Calculated properties

crystal  space group  case  method  remark  result  experiment
NbRu2In  Fm-3m  -  HISS  doubtful  computed bandgap energy 0.64 eV  -
CaO  -  -  r2SCAN+U  -  G-modulus 82 GPa; E-modulus 200 GPa  shear modulus 81.2 GPa (lime, 298 K), Young's modulus 200 GPa (ceramic)
CsCaCo2Cl8  P-1  -  r2SCAN+U+rVV10  -  volume 27.2 Å3/atom  -
RhNi6Ag  P4/mmm  -  PET-OMat-S (machine-learned potential)  without LO-TO splitting  highest-frequency Γ mode without LO–TO splitting 263 cm-1  -
Cu6SnWSe8  F-43m  -  r2SCAN + SOC  -  valence-band spin splitting 0.00 meV; SOC-induced conduction-band spin splitting 0.00 meV  -
H-type La2Si2O7  P-1  electrons  r2SCAN + SOC  The electrons are so heavy that they may hop rather than move in bands, which the calculation assumes  (PF/τ)_max (300 K) 0.60 ×10¹⁰ W/(m K² s); (PF/τ)_max (600 K) 0.48 ×10¹⁰ W/(m K² s)  -
Mn2Co4GaGe  R-3m  -  r2SCAN  -  real part of the relative permittivity at 633 nm 13; imaginary part of the dielectric function at 633 nm 14  -
BaCa2P2  P-3m1  electrons  r2SCAN + SOC  -  absolute Seebeck coefficient S(T = 300 K) at doping level N = 1e+18 cm⁻³ -535 uV/K; absolute Seebeck coefficient S(T = 300 K) at doping level N = 1e+19 cm⁻³ -338 uV/K; absolute Seebeck coefficient S(T = 300 K) at doping level N = 1e+20 cm⁻³ -156 uV/K; absolute Seebeck coefficient S(T = 300 K) at doping level N = 1e+21 cm⁻³ -43 uV/K  -
Si-III  -  at 4 GPa  GFN1-xTB (tight binding)  -  softest optical mode frequency at q = 0 (negative if unstable) 133.7 cm-1  -
Sr2CAs2BrI  Cm  -  HISS+SOC  -  computed smallest valence-to-conduction band gap at the same k-point 1.977 eV  -
eta-MgZn2  -  -  r2SCAN  -  ρ (I ∥ a) at 300 K 12 μΩ cm; c-axis resistivity at 300 K 12 μΩ cm  resistivity 18.975 μΩ cm (polycrystal, 313 K, electrical conductivity, deformed sample)
Ti4SiN3  P6_3/mmc  600 K  r2SCAN  -  median mean free path of heat carriers 17 nm; median group speed of heat-conducting phonon modes 4.2 km/s; median relaxation time of heat-carrying phonons 4.1 ps  -
pyrargyrite (Ag3SbS3)  R3c  electrons  HSE06 + SOC  -  absolute Seebeck coefficient S(T = 600 K) at doping level N = 1e+18 cm⁻³ -589 uV/K; absolute Seebeck coefficient S(T = 600 K) at doping level N = 1e+19 cm⁻³ -392 uV/K; absolute Seebeck coefficient S(T = 600 K) at doping level N = 1e+20 cm⁻³ -208 uV/K; absolute Seebeck coefficient S(T = 600 K) at doping level N = 1e+21 cm⁻³ -73 uV/K  -
a-GeO2  -  electrons trapped by the film itself  HSE06  this method failed its lab check; a learned potential made the glass; often metastable  standard deviation of the thermodynamic transition level ε(0/-1) with respect to the VBM, over sites 0.50 eV  -
V3W2Mo3  Immm  -  r2SCAN  -  D(E_F) 0.51 per eV per atom  -
SrAu2Cu  R-3m  -  MS-PBEl  doubtful: it includes the strain energy of another functional's geometry  E_form -0.47 eV/atom  -
La2Pd3Zn  Fmmm  -  r2SCAN  -  ε_2^inter(3 eV) 13; ε_2^inter(5 eV) 5.7  -
C3H6Cl4N3O2P3  Cmc2_1  -  HSE06  -  computed bandgap energy 5.77 eV  -
Ca2AlVO5  Cm  -  HSE06  -  high-frequency relative permittivity 3.70; refractive index 1.92; Δn 0.198; normal-incidence reflectance below the band gap 0.100; electronic part of the polarisability (α_el) 12.2 Å³ per formula unit  -
C6HBr2N3O6  C2  -  PBE0  -  computed bandgap energy 4.46 eV  -
Pd(BF4)2  C2/m  -  r2SCAN+rVV10 shifted to the HSE06 gap  -  long-wavelength refractive index 1.48; high-frequency relative permittivity 2.18; refractive index at 589 nm 1.49; zero-frequency electronic birefringence Δn(0) 0.112; optical anisotropy Δn (589 nm) 0.126; V_d 48  -
NbSnS2Se2  P-3m1  -  rVV10  -  softest optical mode frequency at q = 0 (negative if unstable) 30.35 cm-1  -
Al4Si3  P-4m2  -  r2SCAN  -  E_form 0.09 eV/atom  -
Ba2InNpO6  Fm-3m  -  HSE06  -  computed minimum direct band gap 3.12 eV  -
C14H15NO  Pc  -  r2SCAN+rVV10  -  nitrogen 2p occupation number per atom 4.1; nitrogen 2p band centre (filled states only, valence band top at zero) -5.68 eV  -
AsSeBr  P3m1  -  r2SCAN0  -  computed bandgap energy 2.18 eV  -
double perovskite Ca2MgWO6  -  -  r2SCAN  -  volume 11.5 Å3/atom  volume 11.60 Å³/atom (293 K, diffraction)
Cs2RbNpCl6  P2_1/c  -  r2SCAN+rVV10  -  E_form -2.42 eV/atom  -
Y2Br5  P2_1/m  -  r2SCAN+rVV10  -  exfoliation energy (E_exf) 14.5 meV Å⁻²; energy cost per atom of exfoliating a layer 62 meV per atom; monolayer ionization potential 4.49 eV; monolayer electron affinity 3.77 eV  -
ZrTiIn2  P4/mmm  -  r2SCAN  -  unscreened free-carrier plasma energy ħω_p 3.92 eV; minimum unscreened plasma energy over polarizations 2.63 eV; energy of the lowest-lying plasmon 13.84 eV; α_s (opaque sample) 46 %; T_lum (film thickness 10 nm) 29 %; width of the hyperbolic region 0.00 eV  -
Ti4CuAu  P4/mmm  -  r2SCAN  -  400–700 nm absorption cross section per volume of a sphere in water in the small-particle limit 15 μm²/μm³; 700–1350 nm absorption cross section per volume of a sphere in water in the small-particle limit 3.9 μm²/μm³  -
NbTeSeI2  C2/m  -  r2SCAN+rVV10  -  exfoliation energy (E_exf) 15.6 meV Å⁻²; energy cost per atom of exfoliating a layer 69 meV per atom; monolayer ionization potential 5.13 eV  -